Computed values

r²SCAN gives ZrAsTe (Immm, no. 71) a nearest neighbours (As–As) of 2.47 Å, a nearest neighbours (Zr–As) of 2.81 Å and a nearest neighbours (Zr–Te) of 2.97 Å.

r2SCAN+rVV10 with HSE06 band edges predicts that the OsP$_{2}$(010) [Pnnm]/SrO$_{2}$(001) [I4/mmm] heterointerface has a valence offset (film less substrate) of -0.26 eV and a conduction offset (film less substrate) of -3.58 eV.

r²SCAN predicts that ferberite (FeWO$_{4}$) has a bulk modulus of 162 GPa, a shear modulus of 44 GPa and a Young's modulus of 121 GPa. In the lab, FeWO4 (P2/c) shows a bulk modulus of 136 GPa (powder, high-pressure XRD to 20 GPa).

r²SCAN gives pyrite CoS$_{2}$ a magnetisation of 0.28 T and a spin polarisation at Fermi level of 100 %. Measurements on it find a saturation moment per atom of 0.283 μB (pyrite).

HSE06 predicts that RbTaOCl$_{4}$ (C2, no. 5) has a calculated least direct gap of 4.35 eV, a calculated band gap with spin-orbit coupling of 4.19 eV and a calculated least direct gap with spin-orbit coupling of 4.31 eV.

r²SCAN predicts that Nb2O2F3 (C2/c) has a net magnetic moment of 0.0 μB/atom.

r²SCAN gives Li3CuZr2S6 (C2/m) an energy above hull of 59 meV/atom, a cohesive energy of 4.65 eV/atom and a density of 3.59 g/cm³.

GGA-PBEsol predicts that BaZnBO$_{3}$F (P-6, no. 174) (+3% biaxial strain in the (11-20) plane) has a lowest optical phonon at the zone centre (negative if imaginary) of 97.04 cm⁻¹, a mean electronic relative permittivity of 3.089 and a long-wavelength refractive index (mean over directions) of 1.758.

HSE06 predicts that Sr4OF6 (P42/nmc) has a calculated least direct gap of 5.47 eV and a calculated band gap with spin-orbit coupling of 5.47 eV.

r²SCAN predicts that SrMg$_{2}$Au$_{2}$ (I4/mmm, no. 139) has a nearest neighbours (Mg–Au) of 2.76 Å and a nearest neighbours (Sr–Au) of 3.40 Å.

r2SCAN with HSE06 band edges gives the $\mathrm{Cl_{O}}$ defect in alpha-Bi$_{2}$Mo$_{3}$O$_{12}$ (site 4e at 0.38 0.21 0.43, in the growth that favours it most) (remark: further charges may be stable) a formation energy with Fermi level at valence band top (charge +1) of -1.43 eV and a formation energy with Fermi level at valence band top (charge 0) of 1.43 eV.

r²SCAN predicts that LaLuNi$_{2}$Si$_{4}$ (Amm2, no. 38) has a mean interband ε2 from 800 to 2500 nm of 23.

r²SCAN gives Y4In2O (I4/mmm) a states at the Fermi level per eV per atom of its element (Y 4d) of 0.21, a states at the Fermi level per eV per atom of its element (In 5s) of 0.008, a states at the Fermi level per eV per atom of its element (In 5p) of 0.12 and a states at the Fermi level per eV per atom of its element (O 2p) of 0.011.

r2SCAN+rVV10 gives TaHS (P-3m1, no. 164) a field gradient Vzz (Ta) of -7.84 ×10²¹ V/m², a field gradient's asymmetry (Ta) of 0.00, a quadrupole coupling size (Ta) of 601 MHz, a highest NQR line (Ta) of 129 MHz, a field gradient Vzz (H) of -0.86 ×10²¹ V/m² and a field gradient's asymmetry (H) of 0.00.

GGA-PBEsol gives CoNi$_{2}$Sn$_{3}$ (P-3m1, no. 164) (on the lattice of CoNi2Al3) an elastic constant C33 of 629.8 GPa, an elastic constant C44 of 89.45 GPa, a Poisson's ratio (Hill average) of 0.395, a longitudinal speed of sound in a polycrystal of 6.767 km/s, a transverse speed of sound in a polycrystal of 2.815 km/s and an elastic Debye temperature of 419.0 K.

HSE06 gives ordered Ba$_{1.75}$Sr$_{1.25}$MoN$_{4}$ (P2$_{1}$, no. 4) a calculated least direct gap of 3.09 eV and a calculated band gap with spin-orbit coupling of 3.07 eV.